compound & symmetry & system & experiment & theory & remark & result \\
\hline
AlN(10$\bar{1}$0)–YIr interface & - & - & - & DFT (r2SCAN) & - & specific interface energy γ$_i$ 1.49 J m⁻² \\
Na$_5$Pr$_4$Si$_4$O$_{16}$F & I$\bar{4}$ & F-on-O antisite, Wyckoff site 8g, x = 0.2, y = 0.77, z = 0.05 & - & r2SCAN with HSE06 band edges & 4f levels left out & (+/-) level relative to the valence band maximum 5.01 eV; (+/-) level's depth below the conduction band minimum 1.23 eV \\
NaLiCd$_2$Cl$_6$ & R3 & - & - & DFT (r2SCAN) & - & in-plane electron effective mass m*$_{ab}$ 0.48 m₀; electron effective mass along c 0.42 m₀ \\
AgCdCl$_6$ & P$\bar{1}$ & - & - & r2SCAN+rVV10 & - & heat of formation -0.77 eV atom⁻¹ \\
BaRh$_2$B$_2$ & I4/mmm & - & - & r2SCAN with spin–orbit coupling & The undoped crystal's own electrons and holes change the coefficient by 10 μV/K or more up to 10²¹ per cm³ at 300 K, up to 10²¹ at 600 K and up to 10²¹ at 900 K, and the second set's often at heavier doping and lower temperature too. Those values hang on the overlap, and on giving electrons and holes the same relaxation time. r2SCAN can close a real gap & intrinsic Seebeck coefficient along the a axis at room temperature 20 uV/K; intrinsic Seebeck coefficient along the a axis at 600 K 28 uV/K; intrinsic Seebeck coefficient along the a axis at 900 K 30 uV/K; Seebeck coefficient along c at zero doping and T = 300 K -12 uV/K; Seebeck coefficient along c at zero doping and T = 600 K -27 uV/K; Seebeck coefficient along c at zero doping and T = 900 K -43 uV/K \\
GeVSe3 & P-1 & - & - & r2SCAN with spin–orbit coupling & - & magnetocrystalline anisotropy coefficient 0.067 MJ/m³; E$_{MCA}$ 0.047 meV per magnetic atom \\
L10 MnPt & - & - & a = 2.827, c = 3.669 Å (diffraction) & hybrid DFT (HSE06) & - & a-axis lattice constant 2.877 Å; cell parameter along the c axis 3.649 Å \\
Sr$_2$PtH$_6$ & Cmce & - & - & DFT (r2SCAN) & - & effective hole mass along the crystallographic c axis 0.20 m₀; m$_h$* along b 0.21 m₀; effective hole mass parallel to a 21 m₀ \\
ScPd$_4$Ag & C2/m & - & - & DFT (r2SCAN) & - & average Bader volume per Sc atom 10.0 Å³; average Bader volume per Pd atom 17.3 Å³; average Bader volume per Ag atom 16.2 Å³ \\
BaSi$_2$ & P4$_3$32 & - & BaSi2 (Pnma): smallest direct gap = 1.39 eV (film, 500 nm, 295 K, direct absorption edge from photocurrent spectrum) & hybrid DFT (HSE06) & - & computed lowest direct bandgap 0.384 eV \\
Au$_3$In$_2$Sb$_2$ & C2/m & - & - & DFT (r2SCAN) & - & CIE 1976 lightness 85; CIELAB a* (+ red, − green) -1; CIELAB yellow-blue coordinate b* -1; chroma (C*$_{ab}$) 1 \\
AgMgSnSe$_4$ & Imma & - & - & r2SCAN+rVV10 & - & unscreened plasma frequency 2.29 eV; r.m.s. Fermi speed 3.75 ×10⁵ m/s; figure of merit ρ$_{0λ}$ 37.7 ×10⁻¹⁶ Ω m²; minimum plasma frequency 1.37 eV; largest intraband plasma frequency 2.95 eV; ρ × λ (best axis) 23.0 ×10⁻¹⁶ Ω m² \\
o-Zr$_3$N$_4$(100) on monoclinic TiS$_3$(101) & - & - & - & r2SCAN+rVV10 with HSE06 band edges & - & valence band discontinuity ΔE$_v$ (positive if higher in Zr$_3$N$_4$) -1.17 eV; conduction band discontinuity ΔE$_c$ (positive if higher in Zr$_3$N$_4$) -0.31 eV \\
IrAl$_3$ & P6$_3$/mmc & - & - & DFT (r2SCAN) & - & average linear thermal expansion coefficient at 1000 K 9.6 10⁻⁶/K; average linear thermal expansion coefficient at 1300 K 9.6 10⁻⁶/K \\
GdZnIn & P63/mmc & - & - & DFT (r2SCAN) & - & real dielectric function ε$_1$(633 nm) 0.83; imaginary part of the relative permittivity at 633 nm 19 \\
baddeleyite-type HfO$_2$ & - & Ba replacing Hf next to F replacing O & - & PBE0 & - & (-/3-) level relative to the valence band maximum 6.00 eV \\